First-principles data

r²SCAN+rVV10 predicts that orthorhombic Sr2MnInSe5 [Cmc2_1, No. 36] has a convex hull distance ΔE_hull of 73 meV per atom, a cohesive energy of 4.02 eV per atom, a density of states at the Fermi energy of 0.25 per eV per atom, a bare linear specific-heat coefficient γb of 5.40 mJ/(mol K²) and a density ρ of 5.15 g/cc.

PBEsol+DMFT predicts that monoclinic La2Ni2Sn [P2/m, No. 10] has a γ of 10.265 mJ/(mol K²).

r²SCAN+U gives monoclinic V3O7 [C2/c, No. 15] a S_vib(50 K) of 9 J/(mol K), a S_vib(100 K) of 38 J/(mol K), a S_vib(200 K) of 109 J/(mol K), a S_vib(298 K) of 172 J/(mol K), a S_vib(600 K) of 315 J/(mol K) and a S_vib(1000 K) of 433 J/(mol K).

r2SCAN meta-GGA predicts that hexagonal Mo2Co3Ir3 [P-6m2, No. 187] has a convex hull distance ΔE_hull of 73 meV per atom, a cohesive energy of 6.00 eV per atom, a density of states at the Fermi energy of 0.44 per eV per atom, a bare linear specific-heat coefficient γb of 8.24 mJ/(mol K²), a density ρ of 14.8 g/cc and a formation energy with SOC of -0.150 eV per atom.

r2SCAN meta-GGA predicts that Mg3PdGa [Pm] has a convex hull distance ΔE_hull of 84 meV per atom, a cohesive energy of 2.75 eV per atom, a density of states at the Fermi energy of 0.28 per eV per atom, a bare linear specific-heat coefficient γb of 3.30 mJ/(mol K²) and a density ρ of 4.48 g/cc.

r2SCAN meta-GGA predicts that TiNi2Pt [Cmcm] has a convex hull distance ΔE_hull of 0.0 meV per atom, a cohesive energy of 5.58 eV per atom, a density of states at the Fermi energy of 0.23 per eV per atom, a bare linear specific-heat coefficient γb of 2.20 mJ/(mol K²), a density ρ of 11.81 g/cc and a formation energy with SOC of -0.662 eV per atom.

r2SCAN meta-GGA predicts that W3Mo [P4/mmm] has a convex hull distance ΔE_hull of 3 meV per atom, a cohesive energy of 7.38 eV per atom, a density of states at the Fermi energy of 0.48 per eV per atom, a bare linear specific-heat coefficient γb of 4.48 mJ/(mol K²), a density ρ of 16.97 g/cc and a formation energy with SOC of 0.004 eV per atom.

r2SCAN meta-GGA predicts that HoV6Sn6 [P6/mmm] (remark: 4f levels left out) has a convex hull distance ΔE_hull of 2 meV per atom, a density of states at the Fermi energy of 0.30 per eV per atom, a bare linear specific-heat coefficient γb of 9.4 mJ/(mol K²), a density ρ of 8.23 g/cc and a formation energy with SOC of -0.258 eV per atom.

r²SCAN+U predicts that monoclinic AgNiPd2O6 [C2/m, No. 12] has a Cv (T = 50 K) of 32 J/(mol K), a Cv (T = 100 K) of 71 J/(mol K), a Cv (T = 200 K) of 145 J/(mol K), a Cv (T = 298 K) of 188 J/(mol K), a Cv (T = 600 K) of 231 J/(mol K) and a Cv (T = 1000 K) of 243 J/(mol K).

r2SCAN meta-GGA gives orthorhombic Ca2Ag3In5 [Cmc2_1, No. 36] a convex hull distance ΔE_hull of 29 meV per atom, a cohesive energy of 2.83 eV per atom, a density of states at the Fermi energy of 0.36 per eV per atom, a bare linear specific-heat coefficient γb of 8.4 mJ/(mol K²) and a density ρ of 6.86 g/cc.

PBEsol+DMFT at 600 K with a fixed double counting predicts that orthorhombic NiPt [Pmma, No. 51] (double counting: fixed, bands: pbesol, kelvin: 600) has a share of the density of states projected onto magnetic ions at the poorer gap edge in dynamical mean-field theory (0 if there is no gap or a wide band sets it) of 0.00 % and an electronic heat capacity coefficient by DMFT of 16.6 mJ/(mol K²). Measurements on Pt0.5Ni0.5 (alloy, disordered fcc, Fm-3m) find a Sommerfeld coefficient of 12.81 mJ/(mol K²) (polycrystal, disordered, low-temperature specific heat).

r2SCAN meta-GGA gives Sr3ZnGe3 [C2/m] a convex hull distance ΔE_hull of 50 meV per atom, a cohesive energy of 3.27 eV per atom, a density of states at the Fermi energy of 0.14 per eV per atom, a bare linear specific-heat coefficient γb of 2.38 mJ/(mol K²) and a density ρ of 4.94 g/cc.

PBEsol+DMFT predicts that Ir4NiSi2 [R-3m] has a γ of 10.339 mJ/(mol K²).

r2SCAN meta-GGA predicts that tetragonal La2RuPd [P4/mmm, No. 123] has a convex hull distance ΔE_hull of 58 meV per atom, a cohesive energy of 5.05 eV per atom, a density of states at the Fermi energy of 0.25 per eV per atom, a bare linear specific-heat coefficient γb of 2.32 mJ/(mol K²) and a density ρ of 8.58 g/cc.

r2SCAN meta-GGA gives tetragonal MnRh4Zn2Sn [P4/mmm, No. 123] a convex hull distance ΔE_hull of 9 meV per atom, a cohesive energy of 4.42 eV per atom, a density of states at the Fermi energy of 0.44 per eV per atom, a bare linear specific-heat coefficient γb of 8.40 mJ/(mol K²), a density ρ of 10.42 g/cc and a formation energy with SOC of -0.515 eV per atom.

r2SCAN meta-GGA gives monoclinic ordered Ge0.4375Si0.5625 [Pm, No. 6] a Cv (T = 50 K) of 4.1 J/(mol K), a Cv (T = 100 K) of 10.0 J/(mol K), a Cv (T = 200 K) of 17.9 J/(mol K), a Cv (T = 298 K) of 21.1 J/(mol K), a Cv (T = 600 K) of 23.9 J/(mol K) and a Cv (T = 1000 K) of 24.6 J/(mol K).

r2SCAN meta-GGA predicts that famatinite Cu3SbS4 has a constant-pressure heat capacity at 300 K of 188.0 J/(mol K), a specific heat capacity at 300 K of 0.428 J/(g K) and a Cel of 0.8 J/(mol K).

r2SCAN meta-GGA predicts that monoclinic Na2Ce2CrS6 [C2/m, No. 12] has a convex hull distance ΔE_hull of 90 meV per atom, a cohesive energy of 4.55 eV per atom, a density of states at the Fermi energy of 0.92 per eV per atom, a bare linear specific-heat coefficient γb of 23.8 mJ/(mol K²) and a density ρ of 3.57 g/cc.

PET-OMAD-S (machine-learned potential) gives tetragonal Mg2Cu2SnSb [P-4m2, No. 115] a direction-averaged CLTE at 300 K of 17.61 ×10⁻⁶ K⁻¹, a thermodynamic Grüneisen parameter γth at 300 K of 1.808, a Cp (300 K) of 145.86 J/(mol K) and a third-law entropy at 298.15 K of 205.08 J/(mol K).

r²SCAN+rVV10 gives amorphous In86Zn14 oxide (remark: a learned potential made the glass) a phonon contribution to the entropy at 300 K of 2.75 k_B per atom and a zero-point vibrational energy of 58.8 meV per atom.

r2SCAN meta-GGA predicts that hexagonal Sc3Ru3GeAs2 [P-62m, No. 189] has a convex hull distance ΔE_hull of 0.0 meV per atom, a cohesive energy of 5.56 eV per atom, a density of states at the Fermi energy of 0.27 per eV per atom, a bare linear specific-heat coefficient γb of 5.85 mJ/(mol K²) and a density ρ of 7.55 g/cc.

r2SCAN meta-GGA gives the Ni2In3-based alloy with site fractions of 3/8 Zn on the Ni sublattice and 2/12 Al on the In sublattice (remark: it fails the test of stability) a volume change relative to the constituent elements of -3.97 %, a formation enthalpy ΔHf of -0.125 eV/atom and an energy relative to competing phases of 0.11 eV/atom.

r2SCAN meta-GGA gives monoclinic BaPdIn [C2/m, No. 12] a convex hull distance ΔE_hull of 0.0 meV per atom, a cohesive energy of 3.53 eV per atom, a density of states at the Fermi energy of 0.56 per eV per atom, a bare linear specific-heat coefficient γb of 3.93 mJ/(mol K²) and a density ρ of 6.74 g/cc.

PBEsol+DMFT gives orthorhombic In2Sc2Ni [Fmmm, No. 69] a γ of 10.145 mJ/(mol K²).

r2SCAN meta-GGA gives cubic antiperovskite Ca3SbN a S_vib(50 K) of 13.5 J/(mol K), a S_vib(100 K) of 47.5 J/(mol K), a S_vib(200 K) of 108.0 J/(mol K), a S_vib(298 K) of 151.0 J/(mol K), a S_vib(600 K) of 233.5 J/(mol K) and a S_vib(1000 K) of 296.5 J/(mol K).

r2SCAN meta-GGA gives SrSc2O4 [Pnma] a Cv (T = 50 K) of 13.3 J/(mol K), a Cv (T = 100 K) of 50.4 J/(mol K), a Cv (T = 200 K) of 110.6 J/(mol K), a Cv (T = 298 K) of 139.3 J/(mol K), a Cv (T = 600 K) of 164.5 J/(mol K) and a Cv (T = 1000 K) of 170.8 J/(mol K).

r2SCAN meta-GGA gives orthorhombic BaZn2O3 [Immm, No. 71] a S_vib(50 K) of 13.2 J/(mol K), a S_vib(100 K) of 46.2 J/(mol K), a S_vib(200 K) of 109.2 J/(mol K), a S_vib(298 K) of 157.8 J/(mol K), a S_vib(600 K) of 253.8 J/(mol K) and a S_vib(1000 K) of 328.2 J/(mol K).

r2SCAN meta-GGA gives Ruddlesden-Popper SrSm2Al2O7 a Cv (T = 50 K) of 32 J/(mol K), a Cv (T = 100 K) of 90 J/(mol K), a Cv (T = 200 K) of 179 J/(mol K), a Cv (T = 298 K) of 227 J/(mol K), a Cv (T = 600 K) of 277 J/(mol K) and a Cv (T = 1000 K) of 290 J/(mol K).

PBEsol+DMFT gives 1T-NbS2 [P-3m1] a γ of 5.811 mJ/(mol K²). In the lab, NbS2 (P63/mmc) shows a Sommerfeld coefficient of 18.39 mJ/(mol K²) (below 10 K, from the heat capacity, on a polycrystal).

PET-OMAD-S (machine-learned potential) gives hexagonal CsBr [P6_3/mmc, No. 194] (initial structure: P63/mmc) a third-law entropy at 298.15 K of 117.24 J/(mol K). In the lab, CsBr (Pm-3m) shows a standard entropy of 112 J/(mol K) (298 K).

PBEsol+DMFT predicts that Ag4NiAu [P4/mmm] has a γ of 9.930 mJ/(mol K²).

r2SCAN meta-GGA gives Sr6Au2In [Immm] a convex hull distance ΔE_hull of 31 meV per atom, a cohesive energy of 2.74 eV per atom, a density of states at the Fermi energy of 0.75 per eV per atom, a bare linear specific-heat coefficient γb of 15.93 mJ/(mol K²), a density ρ of 5.14 g/cc and a formation energy with SOC of -0.521 eV per atom.